First-principles data

Crystal & Symmetry & Case & Functional & Remark & Result & expt. \\
\hline
MnNbVO6 & Pca21 & - & HSE06 hybrid DFT & - & computed least direct gap 2.26 eV & - \\
LaY$_{2}$Ni$_{4}$Al$_{2}$ & No. 12 & - & r2SCAN meta-GGA & - & width of hyperbolic range 0.00 eV; mean interband ε2 from 800 to 2500 nm 38 & - \\
Zn$_{2}$SO & No. 115 & - & r2SCAN meta-GGA & - & volume 15.3 Å³ per atom & - \\
Li$_{2}$CuAs & No. 216 & - & TASK & - & hole mass (harmonic mean over directions) 0.223 m_e & - \\
LiHgBiF$_{6}$ & No. 143 & - & r2SCAN meta-GGA & - & elastic Debye temperature 275.9 K & - \\
Ca$_{2}$Mg$_{2}$As$_{2}$O & No. 139 & positive charge carriers (holes) & r2SCAN with spin–orbit coupling & - & highest power factor over relaxation time (with a coefficient of at least 100 microvolt per K, 300 K) 11 ×10¹⁰ W/(m K² s) & - \\
La$_{3}$Sn$_{2}$Ge$_{2}$ & No. 71 & - & r2SCAN meta-GGA & - & interband ε2 (0.5 eV) 41; interband ε2 (0.75 eV) 32; interband ε2 (1 eV) 34; interband ε2 (1.25 eV) 25; interband ε2 (1.5 eV) 19; interband ε2 (2 eV) 13 & - \\
RaLaNiRuO6 & I-4 & - & r2SCAN+U & - & hole mass (in the ab plane) 3.5 m_e; hole mass (along c) 3.4 m_e & - \\
K$_{4}$PdP$_{2}$S$_{8}$ & No. 2 & Te$_\text{S}$ center (site 1 of 4), 12.5% Te substitution & r2SCAN-L & - & computed widest gap near the Fermi level 1.593 eV; computed gap between filled and empty levels 1.593 eV & - \\
WRu$_{2}$Ir & No. 40 & - & r2SCAN+SOC & - & density of states within about 0.2 eV of the Fermi level 0.600 states/eV per atom & - \\
VFe$_{7}$Co$_{4}$ & No. 71 & - & r2SCAN meta-GGA & - & bulk modulus 189 GPa & - \\
Mn8CN & Fm-3m & - & r2SCAN meta-GGA & - & density of states within about 0.2 eV of the Fermi level 0.827 states/eV per atom; spin polarisation near the Fermi level -60.06 %; largest spin moment on one atom 4.057 μB & - \\
IrTe$_{6}$Br$_{3}$ & No. 167 & - & HSE06@PBE & - & computed band gap 1.57 eV & - \\
LiHS & No. 40 & - & HSE06 hybrid DFT & - & volume 15.8 Å³ per atom & volume 15.90 Å³/atom (diffraction) \\
SbO$_{2}$F & No. 9 & S$_\text{F}$ center & r2SCAN with HSE06 band edges & further charges may be stable & emission width at 300 K (hole capture at charge -1) 0.59 eV & - \\
alpha-RuP4 & P21/c & - & r2SCAN meta-GGA & - & shear modulus 115 GPa; Young's modulus 277 GPa & - \\